Simulation summary

At the DFT-PBEsol level, CdIn₂ in Fm-3m shows an average volume per atom of 26.4 Å^3/atom.
In the lab, Rb (Im-3m) shows a volume of 88.56 Å³/atom (90 K, diffraction). According to DFT (LDA), rubidium in Im-3m has an average volume per atom of 67.2 Å^3/atom.
In the lab, NiAl (Pm-3m) shows a volume of 11.96 Å³/atom (diffraction). According to DFT-r2SCAN, nickel monoaluminide in P2₁3 has an average volume per atom of 12.0 Å^3/atom.
At the DFT-r2SCAN level, ScZrTaB₆ in P6mm shows an average volume per atom of 9.7 Å^3/atom.